| Formula | System | Theory | Volume [Å³ per atom] | experimental value |
|---|---|---|---|---|
| AlB2-type yttrium diboride | ε_biax = -3.6% in the (0001) plane | PBE | 11.4 | unstrained YB2 (P6/mmm): volume 11.98 Å³/atom (diffraction) |